First-principles data

## AgCaPdSi2 [I-4m2]
rMS-RPBEl results
remark: doubtful: it includes the strain energy of another functional's geometry
formation energy: -0.49 eV per atom

## Ag2AuPt [P-6m2], (11-20) surface plane, thickness t = 8.4 Å
HSE06 results
work function: 4.33 eV

## TiCu2Al on 6H-SiC(0001)
r2SCAN with HSE06 band edges results
remark: this method failed its lab check
electron barrier: 1.04 eV
hole barrier: 1.87 eV

## sulvanite-type Cu3TaS4 [P-43m], S vacancy
HSE06 results
transition level above valence band (+1/0): 0.86 eV
transition level below conduction band (+1/0): 2.06 eV
transition level above valence band (0/-1): 2.57 eV
transition level below conduction band (0/-1): 0.35 eV

## CsF6KPu [P-31c]
r²SCAN results
energy above hull: 66 meV/atom
cohesive energy: 4.63 eV/atom
density: 4.00 g/cm³
formation energy with spin-orbit coupling: -3.526 eV/atom

## SrTb2S4 [Pnma]
HSE06 results
electronic permittivity: 5.33
refractive index: 2.31
birefringence: 0.069
reflectance below the gap: 0.156
electronic polarisability: 24.5 Å³ per formula unit

## CeCl8CsSn2 [P-1]
HSE06 results
calculated least direct gap: 4.42 eV

## Cl6GdSc [C2]
r2SCAN+rVV10 results
site moments (Gd): 6.94 μB

## Ir3Si4 [R-3m]
optPBE-vdW results
formation energy: -0.46 eV per atom

## Fr2I3K [P-3m1]
r2SCAN+rVV10 results
nearest neighbours (K–I): 3.57 Å
nearest neighbours (Fr–I): 3.88 Å

## Se3TeZn4 [R3m]
Boltzmann equation in r2SCAN+rVV10 results
share of the lattice thermal conductivity that is tunnelling between modes at 300 K by the Boltzmann equation in r2SCAN: 1.60 %
ratio of the best direction's lattice thermal conductivity to the worst's at 300 K by the Boltzmann equation in r2SCAN: 1.28
lattice thermal conductivity in its worst direction at 300 K by the Boltzmann equation in r2SCAN: 10.22 W/(m K)
mean width of the phonons, as a share of their frequency, at 300 K by the Boltzmann equation in r2SCAN: 1.01 %
mean lattice thermal conductivity at 300 K by the Boltzmann equation in r2SCAN: 12.13 W/(m K)

## Ca3Cu2Ge3 [Cmcm]
r²SCAN results
nearest neighbours (Cu–Ge): 2.49 Å
nearest neighbours (Ca–Ge): 3.01 Å
nearest neighbours (Ca–Cu): 3.03 Å

## BaZn [P63/mmc]
r2SCAN+rVV10 results
bulk modulus: 14 GPa

## BiCu8Ga7O16 [C2/m]
r2SCANh results
volume: 11.5 Å³ per atom

## AsGaSZn [Pmn21]
r2SCAN+rVV10 results
volume: 20.9 Å³ per atom

## MoO3 [Cm]
r2SCAN+rVV10 results
volume: 15.7 Å³ per atom
observed: MoO3 (Pnma): volume = 12.69 Å³/atom (diffraction)

## CuF6PdSr [P312]
r²SCAN results
energy above hull: 66 meV/atom
cohesive energy: 4.12 eV/atom
density: 4.57 g/cm³

## Ga2O7Si2 [P21/c], p-type carriers
HSE06 + spin-orbit coupling results
remark: The holes are so heavy that they may hop rather than move in bands, which the calculation assumes
highest power factor over relaxation time (300 K): 21 ×10¹⁰ W/(m K² s)
highest power factor over relaxation time (600 K): 23 ×10¹⁰ W/(m K² s)
highest power factor over relaxation time (900 K): 23 ×10¹⁰ W/(m K² s)

## CaBe2Ge2-type CeIr2Si2
r²SCAN results
sizes of spin moments (with spin-orbit coupling, Ce): 0.59 μB

## Ca4S2Sb [Cmcm]
r2SCAN+rVV10 shifted to the HSE06 gap results
refractive index at 589 nm (along a): 2.51
refractive index at 589 nm (along b): 2.35
refractive index at 589 nm (along c): 2.47

## Heusler Co2SnTi
PBEsol results
phonon-limited resistivity at 300 K: 36.0 μΩ cm

## Ga3LaO7Sr [Cmm2], point defect V_{Ga}, at (0, 0.36, 0.54) on a 4e lattice site
r2SCAN with HSE06 band edges results
transition level above valence band (+3/+2): 0.36 eV
transition level below conduction band (+3/+2): 4.69 eV
transition level above valence band (+2/+1): 0.98 eV
transition level below conduction band (+2/+1): 4.06 eV
transition level above valence band (+1/0): 1.92 eV
transition level below conduction band (+1/0): 3.12 eV

## Na2LiSb [Fm-3m]
r²SCAN results
remark: doubtful: the cell and its end members may not have kept one structure
energy of mixing from Li3Sb and Na3Sb in the Fm-3m structure: 109.5 meV/atom

## MnSnSr [P4/nmm]
PBEsol results
remark: not the ground state
density of states within about 0.4 eV of the Fermi level: 0.811 states/eV per atom
spin polarisation near the Fermi level: -26.57 %
largest spin moment on one atom: 3.703 μB

## columbite-type magnesium metavanadate [Pbcn], (110) surface plane, top layer O, then O and V, from the bulk band edges
HSE06 results
surface ionization energy: 9.37 eV

## AlNi5Se2 [I4/mmm]
PBEsol+DMFT results
largest lasting moment of a d shell in the paramagnet: 0.073 μB
largest instantaneous moment of a d shell: 1.020 μB
mass enhancement of the quasiparticles: 1.380

## Ag3O4Sb [P2/c]
r²SCAN results
density: 7.62 g/cm³
energy above competing phases: 9 meV/atom
cohesive energy: 3.58 eV/atom

## Ag2In2SeTe3 [C2]
r²SCAN results
formation energy: -0.41 eV per atom

## Mg3V2O8 (magnesium orthovanadate) [P21/c], (110) surface plane
the study of adsorption in HSE06 (starting from r2SCAN's structures) results
adsorption energy of OH by HSE06: 2.24 eV

## Cu6MnTaTe8 [P-4m2]
HSE06 results
calculated band gap: 0.19 eV

## KSc2F7 [Cmmm], interstitial Sc
r2SCAN with HSE06 band edges results
remark: further charges may be stable
emission width at 300 K (hole capture at charge +2): 0.77 eV

## Pd5SeY [P4/mmm]
r²SCAN results
volume: 17.3 Å³ per atom